Computed values

* SnGe2SeTe2 (Cm, #8): PET-OMat-S (machine-learned potential) isotropic shear modulus μ (Hill approximation) 17.37 GPa, Young's modulus (Voigt–Reuss–Hill average) 43.46 GPa, ν_H 0.251, longitudinal acoustic velocity (polycrystalline average) 3.008 km/s, shear sound speed (polycrystalline) 1.735 km/s, Debye temperature from elastic wave velocities 187.4 K
* lanthanum magnesium nitride (La3MgN) (Pm-3m, #221): r²SCAN bulk modulus K 58 GPa
* potassium hexacyanoplatinate(IV) (P-31m, #162): r²SCAN rms vibrational amplitude of potassium along a single axis at T = 0 K 0.070 angstrom, rms vibrational amplitude of platinum along a single axis at T = 0 K 0.041 angstrom, rms vibrational amplitude of carbon along a single axis at T = 0 K 0.072 angstrom, rms vibrational amplitude of nitrogen along a single axis at T = 0 K 0.091 angstrom
* lutetium germanide (Lu3Ge4) (Cmcm, #63): r²SCAN ε_2^inter(0.5 eV) 19, ε_2^inter(0.75 eV) 23, ε_2^inter(1 eV) 28, ε_2^inter(1.25 eV) 28, ε_2^inter(1.5 eV) 30, ε_2^inter(2 eV) 23
* SiBCNH3Cl5 (P21/m, #11): r²SCAN+rVV10 DOS effective mass m_d* of the conduction band 5.9 m_0, effective density of states at the conduction band edge at 300 K 3.6e+20 per cm³, energy difference between the first and second conduction bands 0.06 eV, hole effective mass m_p* 3.9 m_0, DOS effective mass m*_DOS (holes) 4.7 m_0, N_v at 300 K 2.6e+20 per cm³
* intermetallic CoRu (Pmma, #51): r²SCAN atomic volume 12.1 Å³/atom
* AgTlSTe (I212121, #24): MACE-MPA-0 (machine-learned potential) bulk modulus K 35 GPa
* metacinnabar (mercury sulfide), +1% biaxial strain in the (001) plane: optPBE-vdW atomic volume 27.6 Å³/atom; vs measured: unstrained HgS (F-43m): volume 25.05 Å³/atom (diffraction)
* Sr2ZnSnO5 (Cmc21): r²SCAN energy above hull (E_hull) 67 meV per atom, atomisation energy per atom 4.85 eV/atom, mass per unit volume 5.91 g/cm³, heat of formation with spin-orbit effects included -2.349 eV/atom
* trigonal La2O3(0001) covered by rhombohedral Bi2GeTe4(0001): r²SCAN+rVV10 work of separation per unit area 0.306 J m-2, closest atomic contact across the interface 3.24 angstrom, interfacial dipole 0.119 eV
* Si25As7Sb10Se58 glass: r²SCAN with HSE06's shift (remark: a learned potential made the glass) n(1550 nm) 2.472
* intermetallic Ta2TiCo9 (P-3m1, #164), +1.5% biaxial strain in the (0001) plane: PET-MAD-S 1.6 (machine-learned potential) (remark: without LO-TO splitting) ω_max(Γ) 275 1/cm
* barium palladium germanide (Ba3Pd2Ge4) (C2/m, #12): r²SCAN bulk modulus K 54 GPa
* Zr2TiNi2Pd2As4 (Pm): r²SCAN + SOC (remark: The undoped crystal's own electrons and holes change the coefficient by 10 μV/K or more up to 10²⁰ per cm³ at 300 K, up to 10²¹ at 600 K and up to 10²¹ at 900 K, and the second set's often at heavier doping and lower temperature too. Those values, of which some even have their sign reversed, hang on the overlap, and on giving electrons and holes the same relaxation time. r2SCAN can close a real gap. HSE06 gives these bands no gap) S (undoped, third-best conducting axis, 300 K) 5 μV/K, S (undoped, third-best conducting axis, 600 K) -27 μV/K, S (undoped, third-best conducting axis, 900 K) -54 μV/K
* sodium chromium titanium sulfide (Na3Cr2TiS6) (C2/m, #12): r²SCAN formation enthalpy -1.36 eV/atom
* intermetallic MnCu7 (Fm-3m, #225): r²SCAN vibrational free energy at 50 K 31 meV per atom, vibrational free energy at 100 K 28 meV per atom, vibrational free energy at 200 K 10 meV per atom, vibrational free energy at 298 K -18 meV per atom, vibrational free energy at 600 K -148 meV per atom, vibrational free energy at 1000 K -381 meV per atom